Computed values

HSE gives monoclinic CdEuSrO2Cl2 in Cm, No. 8 a calculated minimum direct band gap of 1.49 eV.
HSE gives monoclinic boron nitride (BN) in Pm, No. 6 a calculated minimum direct band gap of 2.11 eV, a ρ of 1.90 g cm⁻³ and an energy relative to competing phases of 32 meV atom⁻¹. Measurements on BN (hexagonal (layered), P63/mmc) find a smallest direct gap of 6.42 eV (film, 300 K, photocurrent excitation spectroscopy). Measurements on BN (phase not stated) find a density of 2.18 g/cm³ (polycrystal, pyrolytic BN, zero porosity).